Experimental results

compound, source, volume of the unit cell
"CdC6O4N8H6 (P3121, Z = 3, 293 K, diffraction)", measured, "1077 Å³, or 14.36 Å³ per atom"
"PH6NO4 (P212121, 48 atoms per cell, diffraction)", measured, "424.6 Å³, or 8.85 Å³ per atom"
"K2CdSe2O6 (R-3m, hexagonal axes, Z = 3, 298 K, diffraction)", measured, "532.7 Å³, or 16.14 Å³ per atom"
"Zr5Ga3 (Mn5Si3 type, P63/mcm, Z = 2)", measured, "324.3 Å³, or 20.27 Å³ per atom"
"C2H3O3N3 (P-1, Z = 4, 296 K, diffraction)", measured, "448.6 Å³, or 10.19 Å³ per atom"
"Sm3S4 (Th3P4 type, I-43d, 28 atoms per cell)", measured, "626.3 Å³, or 22.37 Å³ per atom"
"Ba2ZnReO6 (Fm-3m, 40 atoms per cell, 295 K, powder X-ray diffraction)", measured, "534.4 Å³, or 13.36 Å³ per atom"
"Sr3GaAs3 (Pnma, Z = 8, 200 K, diffraction)", measured, "1598 Å³, or 28.54 Å³ per atom"